With DFT-PBEsol, we obtain for Sn₃SiC₄ (space group P4̄3m, cubic) a theoretical Vickers hardness (Hv, empirical model) of 15.39 GPa, a longitudinal wave speed cL in a polycrystal of 6.803 km s⁻¹, a polycrystalline shear wave velocity of 4.035 km s⁻¹ and a Debye temperature ΘD from the average sound velocity of 547.7 K.
With PET-OMAD-S (machine-learned potential), we obtain for cubic InAs (space group F4̄3m, cubic) a theoretical Vickers hardness (Hv, empirical model) of 3.970 GPa, a longitudinal wave speed cL in a polycrystal of 4.003 km s⁻¹, a polycrystalline shear wave velocity of 2.172 km s⁻¹ and a Debye temperature ΘD from the average sound velocity of 236.9 K. As measured, it has a Vickers hardness of 3.3 GPa (sphalerite), a longitudinal speed of sound of 4.35 km/s, a transverse speed of sound of 2.35 km/s and a Debye temperature of 247 K (zinc blende).
Calculations on AlN (space group F4̄3m, cubic) with SevenNet-0 (machine-learned potential) yield a theoretical Vickers hardness (Hv, empirical model) of 14.69 GPa, a longitudinal wave speed cL in a polycrystal of 10.18 km s⁻¹, a polycrystalline shear wave velocity of 5.518 km s⁻¹ and a Debye temperature ΘD from the average sound velocity of 833.2 K. Experiment gives AlN (P63mc) a longitudinal speed of sound of 10.92 km/s (single crystal, average of measured single-crystal elastic constants). Experiment gives AlN (hexagonal, P63mc) a Knoop hardness of 1230 kgf/mm² (load 1 kgf). Experiment gives AlN (wurtzite, P63mc) a transverse speed of sound of 6333 m/s and a Debye temperature of 1150 K.
Calculations on Ga4PAs3 (space group P-43m) with PET-OMAD-S (machine-learned potential) yield a theoretical Vickers hardness (Hv, empirical model) of 5.864 GPa, a longitudinal wave speed cL in a polycrystal of 4.855 km s⁻¹, a polycrystalline shear wave velocity of 2.776 km s⁻¹ and a Debye temperature ΘD from the average sound velocity of 327.6 K.